Computed values

DFT-PBEsol gives neutral Y<sub>Zn</sub> in YIrZn (Cmcm, no. 63) (36-atom cell, from the pure elements) an energy of formation of 0.5 eV. DFT (r2SCAN) gives BaSrMgAg (Amm2, no. 38) a 5d-projected local density of states at the Fermi level per eV per barium atom of 1.01, a 4d-projected local density of states at the Fermi level per eV per strontium atom of 0.71 and a 4d-projected local density of states at the Fermi level per eV per silver atom of 0.022. DFT (r2SCAN) gives CaThTa2O8 (C2) a computed band gap of 4.7 eV. r²SCAN+rVV10 shifted to the HSE06 gap predicts that CsTlZnCl<sub>4</sub> (P2<sub>1</sub>/m, no. 11) has a refractive index n (λ → ∞) of 1.81, a high-frequency dielectric constant ε<sub>∞</sub> of 3.29, a n(589 nm) of 1.85, a zero-frequency electronic birefringence Δn(0) of 0.035, a birefringence at 589 nm of 0.039 and a constringence of 31. hybrid DFT (HSE06) gives YNiCdSi<sub>2</sub> (I-4m2, no. 119) a formation energy per atom of -0.5 eV/atom. DFT (r2SCAN) gives La<sub>2</sub>RhZn<sub>16</sub> (R3m, no. 160) a per-atom electron population of the occupied Zn(3d) states of 10 and a Zn 3d-band center vs. E<sub>F</sub> (occupied states) of -7.58 eV. DFT (r2SCAN) predicts that Ca<sub>3</sub>RhP<sub>2</sub> (Pnma, no. 62) has a density of states at the Fermi level of 0.30 per eV per atom. DFT (r2SCAN) predicts that Sr<sub>2</sub>CaPd (Cmcm, no. 63) has an imaginary dielectric function ε<sub>2</sub> (interband only) at 0.5 eV of 82, an imaginary dielectric function ε<sub>2</sub> (interband only) at 0.75 eV of 49, an imaginary dielectric function ε<sub>2</sub> (interband only) at 1 eV of 29, an imaginary dielectric function ε<sub>2</sub> (interband only) at 1.25 eV of 17, an imaginary dielectric function ε<sub>2</sub> (interband only) at 1.5 eV of 13 and an imaginary dielectric function ε<sub>2</sub> (interband only) at 2 eV of 6.3. r²SCAN+U gives Li<sub>2</sub>NpSnCl<sub>8</sub> (P-1, no. 2) a formation energy per atom of -1.8 eV/atom. PET-MAD-S 1.6+D3(BJ) (machine-learned potential) gives Hg<sub>5</sub>ZnS<sub>4</sub>Te<sub>2</sub> (P3m1, no. 156) a polycrystalline shear modulus in the Voigt-Reuss-Hill approximation of 13.80 GPa, a Young's modulus (Voigt–Reuss–Hill average) of 38.06 GPa, an elastic stiffness constant C<sub>11</sub> of 67.20 GPa, an elastic stiffness constant C<sub>12</sub> of 42.84 GPa, an elastic stiffness constant C<sub>13</sub> of 39.77 GPa and an elastic stiffness constant C<sub>33</sub> of 97.14 GPa. r²SCAN+rVV10 gives melt-quenched amorphous Hf<sub>0.58</sub>La<sub>0.28</sub>Si<sub>0.08</sub>Ba<sub>0.06</sub>O<sub>x</sub> (remark: a learned potential made the glass) a density of 7.60 g/cm³. DFT (r2SCAN) gives Sc<sub>5</sub>RuCu<sub>4</sub> (P4/mmm, no. 123) an average partial charge on scandium by Bader partitioning of 1.49 e, an average partial charge on ruthenium by Bader partitioning of -1.75 e and an average partial charge on copper by Bader partitioning of -1.43 e. strained cells' stresses (r²SCAN) gives BeGeAsP (Cc, no. 9) a longitudinal modulus used as AMSET input of 170 GPa. DFT (r2SCAN) predicts that LiLa<sub>2</sub>OsO<sub>6</sub> (P2<sub>1</sub>/c, no. 14) has a size of the spin moment per osmium atom with spin-orbit interaction included of 1.29 Bohr magnetons. DFT (r2SCAN) predicts that SrCu<sub>2</sub>Ga (R-3m, no. 166) has an EPC constant λ of 0.45, a proportion of the total e-ph coupling strength λ carried by the three lowest-lying branches of 64 %, a superconducting critical temperature T<sub>c</sub> of 0.41 K, an anisotropic T<sub>c</sub> of 0.62 K, a superconducting transition temperature from the McMillan formula of 0.47 K and a superconducting transition temperature from the Allen–Dynes formula of 0.47 K. DFT (r2SCAN) predicts that BaSrAuGe<sub>3</sub> (Fmmm, no. 69) has an electric field gradient V<sub>zz</sub> at Ba of 1.59 ×10²¹ V/m², a η<sub>Q</sub>(Ba) of 0.42, a Ba NQCC (absolute value) of 9.08 MHz, a Ba NQR frequency ν<sub>NQR</sub> (highest line) of 4.67 MHz, an electric field gradient V<sub>zz</sub> at Sr of -0.95 ×10²¹ V/m² and a η<sub>Q</sub>(Sr) of 0.29. r²SCAN-L gives YCuSn (P4/nmm) a formation energy per atom of -0.6 eV/atom. r²SCAN with HSE06 band edges gives Li<sub>i</sub> in MgSe<sub>2</sub>O<sub>5</sub> (Pbcn, no. 60) (remark: further charges may be stable) a number of unpaired electrons in the +1 charge state of 0.00 and a number of unpaired electrons in the 0 charge state of 1. dielectric-dependent PBE0 predicts that the a-La<sub>0.9</sub>Hf<sub>0.1</sub>O<sub>1.55</sub>/SiGe interface (remark: a learned potential made the glass; this method failed its lab check) has a computed E<sub>g</sub> (insulator) of 5.158 eV. LAK gives NiWO4 (P2/c) a formation energy per atom of -2.2 eV/atom. In the lab, it shows a formation enthalpy of -1127 kJ/mol. hybrid DFT (HSE06) gives SrIn<sub>2</sub>P<sub>2</sub> (P6<sub>3</sub>/mmc, no. 194) a computed band gap of 1.0 eV. r²SCAN+rVV10 predicts that ZrHTeBr (R3m) has a per-atom electron population of the occupied Te(5p) states of 4.3, an occupied Te 5p band center relative to the valence band maximum of -1.90 eV, a per-atom electron population of the occupied Br(4p) states of 5.3 and an occupied Br 4p band center relative to the valence band maximum of -4.19 eV. DFT (r2SCAN) gives SrAu2P4 (Fddd) an electron density-of-states effective mass of 0.63 m_e, a conduction band effective density of states N<sub>c</sub> at 300 K of 1.3e+19 cm^-3, an energy difference between the first and second conduction bands of 0.68 eV, a m<sub>h</sub>* of 0.29 m_e, a valence band DOS mass of 1.7 m_e and a N<sub>v</sub> at 300 K of 5.4e+19 cm^-3. hybrid DFT (HSE06) predicts that NiAs-type AuSn has a DOS within ~0.2 eV of E<sub>F</sub> of 0.304 states/eV per atom and a Fermi velocity averaged over the Fermi surface of 12.62 10⁵ m/s. Boltzmann equation in the hybrid HSE06 predicts that Be3V2O8 (R3) (temperature: 300) has a mean phonon thermal conductivity at 300 K from Boltzmann transport with the HSE06 hybrid functional of 11.09 W/(m·K), a smallest principal value of the lattice thermal conductivity tensor at 300 K (HSE06) of 10.2 W/(m·K), a lattice thermal conductivity anisotropy ratio κ<sub>max</sub>/κ<sub>min</sub> at 300 K (BTE, HSE06) of 1.25, an average phonon linewidth-to-frequency ratio at 300 K from the Boltzmann transport equation with HSE06 of 0.76 % and a wave-like tunneling fraction of κ<sub>L</sub> at 300 K from the Boltzmann transport equation with HSE06 of 3.51 %. strained cells' levels (r²SCAN, without spin-orbit coupling) predicts that K<sub>2</sub>WSe<sub>4</sub> (Pnma, no. 62) has a hole deformation potential of 1.0 eV. DFT (r2SCAN) gives SrMgAgIn2 (Imm2) a reflectance trough wavelength of 420 nm and a reflectance at the dip minimum of 51 %. r²SCAN with HSE06 band edges predicts that F on S's site in Ag2CdZn3Ga2S8 (P1) (site 1a at 0.85 0.82 0.74) has an emission linewidth at 300 K for hole capture by the -1 charge state of 0.40 eV. DFT (r2SCAN) gives MnPdCuAu (I-4m2, no. 119) an average volume per atom of 15 Å3/atom. DFT (r2SCAN) predicts that ScGaS<sub>3</sub> (Pnma, no. 62) (at 600 K) has a median heat-carrier speed in the least thermally conductive direction of 2.0 km s⁻¹ and a median phonon scattering time for heat-carrying modes in the direction of poorest heat conduction of 30 ps. LDA (VWN) gives PtPd<sub>2</sub> (Cmcm, no. 63) (-4.5% uniaxial strain along [001]) a DOS within ~0.2 eV of E<sub>F</sub> of 1.843 states/eV per atom. AMSET without the carriers' screening of phonons (r²SCAN's bands fitted to HSE06's, with spin-orbit coupling) predicts that rhombohedral Lu<sub>6</sub>MoO<sub>12</sub> (temperature: 900, bands: hse06, carriers: electrons, doping: 19) has a S (AMSET, n<sub>e</sub> = 10¹⁹ cm⁻³, T = 900 K) of -615 uV/K, a (S²σ)_max (n-type, T = 900 K, AMSET) of 0.3 μW/(cm K²), an n-type PF_max at 900 K (AMSET, best axis) of 0.5 μW/(cm K²), a ratio of the maximum n-type power factor along the best axis to the worst-axis power factor at the same carrier concentration (AMSET, 900 K) of 1.9 and a zT_max (n-type, 900 K, assumed κ<sub>lat</sub>) of 0.03.